DFT results

Q: What does r²SCAN give for TaCuGe (tantalum copper germanide) (Pnma)?
A: The unscreened plasma energy of free electrons is 2.05 eV, the least unscreened plasma energy over polarisations is 1.95 eV, the lowest plasmon is 19.31 eV, the sunlight absorbed by an opaque piece is 46 %, the daylight through a 10 nm film is 23 % and the width of hyperbolic range is 0.00 eV.

Task: estimate the r²SCAN result for Hf4SnAsN2 (P-6m2).
Answer: unscreened plasma energy of free electrons 4.67 eV, least unscreened plasma energy over polarisations 2.90 eV, lowest plasmon 16.96 eV, sunlight absorbed by an opaque piece 41 %, daylight through a 10 nm film 22 % and width of hyperbolic range 0.00 eV

Task: estimate the r²SCAN result for the Ni-Cu compound Ni3Cu (P63/mmc).
Answer: unscreened plasma energy of free electrons 5.81 eV, least unscreened plasma energy over polarisations 5.49 eV, plasmonic quality −ε1/ε2 at 633 nm 0.63, sunlight absorbed by an opaque piece 29 %, daylight through a 10 nm film 23 % and width of hyperbolic range 0.00 eV

Task: estimate the r²SCAN result for HfTiGe (P-62m).
Answer: unscreened plasma energy of free electrons 2.74 eV, least unscreened plasma energy over polarisations 1.82 eV, lowest plasmon 18.40 eV, plasmonic quality −ε1/ε2 at 633 nm 0.06, sunlight absorbed by an opaque piece 46 % and daylight through a 10 nm film 30 %

Q: What does r²SCAN give for the Y-Sc compound YSc2 (R-3m)?
A: The unscreened plasma energy of free electrons is 2.45 eV, the least unscreened plasma energy over polarisations is 1.39 eV, the lowest plasmon is 12.56 eV, the plasmonic quality −ε1/ε2 at 633 nm is 0.11, the sunlight absorbed by an opaque piece is 44 % and the daylight through a 10 nm film is 27 %.

Q: What does r²SCAN give for the La-Au compound La2Au17 (R-3m)?
A: The unscreened plasma energy of free electrons is 3.90 eV, the least unscreened plasma energy over polarisations is 3.53 eV, the lowest plasmon is 22.41 eV, the plasmonic quality −ε1/ε2 at 633 nm is 0.71, the sunlight absorbed by an opaque piece is 34 % and the daylight through a 10 nm film is 37 %.

Task: estimate the r²SCAN result for the Ca-Rh-In compound Ca3RhIn (Fmmm).
Answer: unscreened plasma energy of free electrons 3.82 eV, least unscreened plasma energy over polarisations 2.86 eV, lowest plasmon 10.07 eV, plasmonic quality −ε1/ε2 at 633 nm 0.59, sunlight absorbed by an opaque piece 39 % and daylight through a 10 nm film 39 %

Task: estimate the r²SCAN result for Ni6InSb (nickel indium antimonide) (Pmm2).
Answer: unscreened plasma energy of free electrons 4.17 eV, least unscreened plasma energy over polarisations 3.62 eV, lowest plasmon 14.74 eV, plasmonic quality −ε1/ε2 at 633 nm 0.41, sunlight absorbed by an opaque piece 39 % and daylight through a 10 nm film 32 %

Task: estimate the r²SCAN result for Zr4GaSi (P4/mcc).
Answer: unscreened plasma energy of free electrons 3.64 eV, least unscreened plasma energy over polarisations 3.24 eV, lowest plasmon 17.09 eV, sunlight absorbed by an opaque piece 44 %, daylight through a 10 nm film 26 % and width of hyperbolic range 0.00 eV

Task: estimate the r²SCAN result for the Li-Mg-Au-Sn compound LiMgAuSn (F-43m).
Answer: unscreened plasma energy of free electrons 3.89 eV, lowest plasmon 12.98 eV, sunlight absorbed by an opaque piece 45 %, daylight through a 10 nm film 15 % and mean interband ε2 from 800 to 2500 nm 20

Q: What does r²SCAN give for the Ta-Nb-Ir compound Ta5Nb5Ir2 (C2/m)?
A: The unscreened plasma energy of free electrons is 4.29 eV, the least unscreened plasma energy over polarisations is 4.13 eV, the lowest plasmon is 22.72 eV, the plasmonic quality −ε1/ε2 at 633 nm is 0.30, the sunlight absorbed by an opaque piece is 33 % and the daylight through a 10 nm film is 17 %.

Task: estimate the r²SCAN result for MgPd6Au2 (P42/mnm).
Answer: unscreened plasma energy of free electrons 4.54 eV, plasmonic quality −ε1/ε2 at 633 nm 0.57, sunlight absorbed by an opaque piece 32 %, daylight through a 10 nm film 28 %, width of hyperbolic range 0.00 eV and mean interband ε2 from 800 to 2500 nm 41

Q: What does r²SCAN give for Co2TiIn (Fm-3m)?
A: The unscreened plasma energy of free electrons is 3.63 eV, the lowest plasmon is 14.29 eV, the sunlight absorbed by an opaque piece is 48 %, the daylight through a 10 nm film is 19 % and the mean interband ε2 from 800 to 2500 nm is 17.

Task: estimate the r²SCAN result for TaAlGe (tantalum aluminum germanide) (C2/c).
Answer: unscreened plasma energy of free electrons 4.47 eV, least unscreened plasma energy over polarisations 4.36 eV, lowest plasmon 18.99 eV, sunlight absorbed by an opaque piece 49 %, daylight through a 10 nm film 23 % and width of hyperbolic range 0.00 eV

Q: What does r²SCAN give for ScHfP2 (scandium hafnium phosphide) (I41/amd)?
A: The unscreened plasma energy of free electrons is 5.32 eV, the least unscreened plasma energy over polarisations is 4.74 eV, the lowest plasmon is 18.85 eV, the sunlight absorbed by an opaque piece is 51 %, the daylight through a 10 nm film is 44 % and the width of hyperbolic range is 0.00 eV.

Q: What does r²SCAN give for Ti2PtGa (P4/mmm)?
A: The unscreened plasma energy of free electrons is 4.60 eV, the least unscreened plasma energy over polarisations is 3.60 eV, the lowest plasmon is 15.11 eV, the plasmonic quality −ε1/ε2 at 633 nm is 0.11, the sunlight absorbed by an opaque piece is 40 % and the daylight through a 10 nm film is 28 %.

Q: What does r²SCAN give for Zr3TiN4 (Pm-3m)?
A: The unscreened plasma energy of free electrons is 7.10 eV, the least unscreened plasma energy over polarisations is 6.71 eV, the lowest plasmon is 3.03 eV, the width of clear window above plasmon is 0.00 eV, the plasmonic quality −ε1/ε2 at 633 nm is 6.2 and the sunlight absorbed by an opaque piece is 17 %.

Task: estimate the r2SCAN+rVV10 result for the Sr-Al-Bi compound SrAlBi (Pnma).
Answer: unscreened plasma energy of free electrons 1.54 eV, least unscreened plasma energy over polarisations 1.22 eV, lowest plasmon 12.17 eV, sunlight absorbed by an opaque piece 55 %, daylight through a 10 nm film 22 % and width of hyperbolic range 0.00 eV

Task: estimate the r²SCAN result for ZrFe2B2 (zirconium iron boride) (I4/mmm).
Answer: unscreened plasma energy of free electrons 4.39 eV, least unscreened plasma energy over polarisations 3.89 eV, lowest plasmon 20.23 eV, plasmonic quality −ε1/ε2 at 633 nm 0.11, sunlight absorbed by an opaque piece 40 % and daylight through a 10 nm film 24 %

Task: estimate the r²SCAN result for the Nb-Mo-Cu compound Nb6Mo5Cu (Immm).
Answer: unscreened plasma energy of free electrons 4.61 eV, least unscreened plasma energy over polarisations 4.31 eV, lowest plasmon 11.42 eV, plasmonic quality −ε1/ε2 at 633 nm 0.30, sunlight absorbed by an opaque piece 32 % and daylight through a 10 nm film 15 %

Task: estimate the r²SCAN result for Co3Al (Fm-3m).
Answer: unscreened plasma energy of free electrons 6.88 eV, lowest plasmon 17.44 eV, plasmonic quality −ε1/ε2 at 633 nm 1.3, sunlight absorbed by an opaque piece 32 %, daylight through a 10 nm film 34 % and mean interband ε2 from 800 to 2500 nm 20

Task: estimate the r²SCAN result for the Pd-Pt-Zn compound Pd6PtZn (P4/mmm).
Answer: unscreened plasma energy of free electrons 5.11 eV, least unscreened plasma energy over polarisations 5.03 eV, lowest plasmon 22.82 eV, plasmonic quality −ε1/ε2 at 633 nm 0.81, sunlight absorbed by an opaque piece 28 % and daylight through a 10 nm film 24 %

Q: What does r²SCAN give for the Pt-Cu compound Pt3Cu (Cmmm)?
A: The unscreened plasma energy of free electrons is 7.52 eV, the least unscreened plasma energy over polarisations is 6.95 eV, the plasmonic quality −ε1/ε2 at 633 nm is 0.99, the sunlight absorbed by an opaque piece is 22 %, the daylight through a 10 nm film is 21 % and the width of hyperbolic range is 0.00 eV.

Task: estimate the r²SCAN result for Y4Ga5Si2 (yttrium gallium silicide) (P2/m).
Answer: unscreened plasma energy of free electrons 3.74 eV, least unscreened plasma energy over polarisations 3.57 eV, lowest plasmon 14.30 eV, sunlight absorbed by an opaque piece 44 %, daylight through a 10 nm film 26 % and width of hyperbolic range 0.00 eV

Q: What does r²SCAN give for CaCoGe2 (calcium cobalt germanide) (Cmcm)?
A: The unscreened plasma energy of free electrons is 4.43 eV, the least unscreened plasma energy over polarisations is 3.43 eV, the lowest plasmon is 15.62 eV, the plasmonic quality −ε1/ε2 at 633 nm is 0.29, the sunlight absorbed by an opaque piece is 45 % and the daylight through a 10 nm film is 45 %.

Task: estimate the r²SCAN result for the Ba-Zn-Al compound BaZn6Al2 (P4/mmm).
Answer: unscreened plasma energy of free electrons 5.51 eV, least unscreened plasma energy over polarisations 3.60 eV, lowest plasmon 11.85 eV, plasmonic quality −ε1/ε2 at 633 nm 0.42, sunlight absorbed by an opaque piece 28 % and daylight through a 10 nm film 15 %

Q: What does r²SCAN give for the Hf-Ta-Nb compound HfTa8Nb2 (C2/m)?
A: The unscreened plasma energy of free electrons is 6.10 eV, the least unscreened plasma energy over polarisations is 5.31 eV, the lowest plasmon is 21.25 eV, the plasmonic quality −ε1/ε2 at 633 nm is 0.71, the sunlight absorbed by an opaque piece is 32 % and the daylight through a 10 nm film is 42 %.

Q: What does r²SCAN give for the W-Co-Rh compound W2CoRh (I4/mmm)?
A: The unscreened plasma energy of free electrons is 5.75 eV, the least unscreened plasma energy over polarisations is 4.50 eV, the lowest plasmon is 10.16 eV, the plasmonic quality −ε1/ε2 at 633 nm is 0.07, the sunlight absorbed by an opaque piece is 34 % and the daylight through a 10 nm film is 12 %.

Task: estimate the r²SCAN result for the La-Rh-Cu-Ga compound La2RhCu4Ga3 (P-4m2).
Answer: unscreened plasma energy of free electrons 4.47 eV, least unscreened plasma energy over polarisations 3.08 eV, lowest plasmon 13.13 eV, plasmonic quality −ε1/ε2 at 633 nm 0.59, sunlight absorbed by an opaque piece 35 % and daylight through a 10 nm film 33 %

Task: estimate the r²SCAN result for Hf5Ti (P-62m).
Answer: unscreened plasma energy of free electrons 3.48 eV, least unscreened plasma energy over polarisations 3.39 eV, lowest plasmon 17.11 eV, sunlight absorbed by an opaque piece 42 %, daylight through a 10 nm film 18 % and width of hyperbolic range 0.00 eV

Task: estimate the r2SCAN+rVV10 result for tantalum ditelluride (R-3m).
Answer: unscreened plasma energy of free electrons 3.99 eV, least unscreened plasma energy over polarisations 1.97 eV, lowest plasmon 7.67 eV, sunlight absorbed by an opaque piece 58 %, daylight through a 10 nm film 58 % and width of hyperbolic range 0.26 eV
Measurements on TaTe2 (C2/m) find a plasma energy of 2.83 eV (in the basal plane, 300 K, ab-plane reflectance).

Task: estimate the r²SCAN result for MoRh4 (I4/m).
Answer: unscreened plasma energy of free electrons 5.43 eV, least unscreened plasma energy over polarisations 5.26 eV, lowest plasmon 9.65 eV, plasmonic quality −ε1/ε2 at 633 nm 0.50, sunlight absorbed by an opaque piece 24 % and daylight through a 10 nm film 8 %